Computed values

triclinic SrCr2(P2O7)2 [No. 2] by r²SCAN+U => hull distance 0.0 meV atom⁻¹, ρ_calc 3.58 g/cc
tetragonal TiCuAu [No. 107] by r2SCAN => Fermi-level density of states g(EF) in the presence of SOC 0.37 per eV per atom
mullite-type Bi2Fe4O9 by r2SCAN => calculated electronic band gap 1.6 eV; vs measured: band gap 2.1 eV (approximate value)
inverse spinel Mg2TiO4 [Imma] by r2SCAN => elastic shear modulus 79 GPa, E-modulus 204 GPa
Sr5CaTe6 [C2/m] by r²SCAN+SOC => Seebeck coefficient along the maximum-conductivity direction at zero doping and T = 900 K -304 μV/K, thermoelectric power of the undoped crystal along its second-best conducting axis at 900 K -297 μV/K, Seebeck coefficient S of the undoped material at 900 K along the principal axis of lowest conductivity -283 μV/K
trigonal Mo2TeSe2S [No. 156] by r²SCAN+rVV10 => elastic constant C11 177 GPa, elastic constant C12 50.5 GPa, elastic constant C13 11.7 GPa, elastic constant C33 49.7 GPa, elastic constant C44 15.9 GPa, elastic constant C14 -0.1 GPa
monoclinic MgY2F8 [No. 12], -1.5% strain applied along the [010] axis by r2SCAN => cell volume per atom 13 Å^3/atom
rhombohedral CsErS2 [No. 166] by r²SCAN+rVV10 => F_vib including zero-point energy at 50 K 28 meV atom⁻¹, F_vib including zero-point energy at 100 K 23 meV atom⁻¹, F_vib including zero-point energy at 200 K 0.0 meV atom⁻¹, F_vib including zero-point energy at 298 K -33 meV atom⁻¹, F_vib including zero-point energy at 600 K -179 meV atom⁻¹, F_vib including zero-point energy at 1000 K -432 meV atom⁻¹
cubic Zr3InN [No. 221] by PET-OMAD-S (machine-learned potential) => isotropic aggregate VP 5.129 km s⁻¹, isotropic aggregate VS 2.531 km s⁻¹, Debye temperature ΘD from the average sound velocity 324.1 K
orthorhombic FeTi2O5 [No. 63] by HSE06 => highest zone-centre vibrational wavenumber from HSE06, excluding the LO shift 778 cm-1, maximum IR mode intensity calculated with HSE06 2774 km/mol per formula unit, HSE06 total integrated infrared absorption intensity per unit volume 126.36 km/mol per Å³, fraction of the total IR intensity in the strongest line (HSE06) 24 %, strongest IR-active phonon frequency from the HSE06 hybrid functional 380 cm-1
huntite-type NdGa3(BO3)4, Ga_{Nd} center by r²SCAN with HSE06 band edges (remark: further charges may be stable) => 0–0 transition energy for hole capture starting from charge state -2 4.38 eV, reorganization energy for hole capture by the q = -2 defect 1.54 eV, average phonon energy ⟨ħω⟩ for hole trapping at a defect of charge -2 62 meV, lower-bound estimate of the Huang–Rhys parameter S for hole trapping in charge state -2 24.7, luminescence peak if a centre of charge -2 captures a hole radiatively 2.84 eV
Li5MnH8 [Cmmm] by HSE06 => calculated Eg (direct) 2.85 eV
antiferroelectric orthorhombic NaNbO3 [No. 57], structure relaxed at the r²SCAN level by B3LYP => calculated Eg (direct) 4.23 eV; vs measured: smallest direct gap 4.45 eV (295 K, spectroscopic ellipsometry)
monoclinic Sn3Pb3S2Se4 [No. 5], (010) in-plane biaxial strain of -0.5% by r²SCAN+SOC => strain energy 0.381 meV atom⁻¹, average of the two in-plane principal stresses (tension taken as positive) -0.460 GPa
amorphous La61Al39 oxynitride with 15% N by r²SCAN+rVV10 (remark: a learned potential made the glass) => Cahill minimum lattice thermal conductivity at 300 K 0.83 W/(m·K), high-T Cahill-Watson-Pohl minimum thermal conductivity 0.92 W/(m·K), longitudinal elastic wave speed 5.03 km s⁻¹, vT 2.58 km s⁻¹
monoclinic Ca2Ta2O7 [No. 4] by r2SCAN => effective hole mass parallel to b 2.3 m_e, hole effective mass at 6° from the a axis 10 m_e, mh at 6° to the (001) plane normal 16 m_e
orthorhombic ScIrGe [No. 62] by HSE06+SOC => undoped Seebeck coefficient at 300 K 17 μV/K, undoped Seebeck coefficient at 600 K 22 μV/K, undoped Seebeck coefficient at 900 K 16 μV/K
hexagonal Y2MgAl3 [No. 194] by r2SCAN => Y 4d projected DOS at the Fermi level (states/eV per Y atom) 1.22, Al 3p projected DOS at the Fermi level (states/eV per Al atom) 0.33
monoclinic KMgCl3·6H2O [No. 15] by r2SCAN => electron band mass 0.49 m_e
Zn3GaAl4 [P3m1] by r2SCAN => ρ_calc 5.00 g/cc, decomposition energy ΔEd (compound minus competing phases) 39 meV atom⁻¹, E_coh 2.66 eV/atom, total density of states (TDOS) at EF 0.30 per eV per atom
Sr2PtSnO6 [P21/c] by r²SCAN shifted to the HSE06 gap => calculated offset of the absorption onset above the band gap 0.53 eV, E_onset (direct absorption, α = 10/μm) 2.92 eV, α_dir(589 nm) 0.00 per μm, ideal PCE at 0.5 μm absorber thickness (direct transitions only) 9.2 %
tetragonal Sr6MgAg [No. 139] by r2SCAN => elastic constant C11 24.7 GPa, elastic constant C12 10.9 GPa, elastic constant C13 11.2 GPa, elastic constant C33 25.9 GPa, elastic constant C44 11.1 GPa, elastic constant C66 12.7 GPa
FrOs2O6 [Fd-3m] by r2SCAN => ΔHf -1.3 eV/atom
trigonal Sc2PtAuGe2 [No. 156] by r2SCAN (remark: metallic, and in good metals electrons carry most of the heat) => electronic thermal conductivity from the Wiedemann–Franz law at 300 K 29 W/(m·K), bulk/shear modulus ratio 2.46, longitudinal sound velocity 4.48 km s⁻¹, transverse sound velocity 2.30 km s⁻¹, average elastic wave velocity vm 2.58 km s⁻¹, Debye characteristic temperature 292 K, minimum phonon thermal conductivity 0.73 W/(m·K)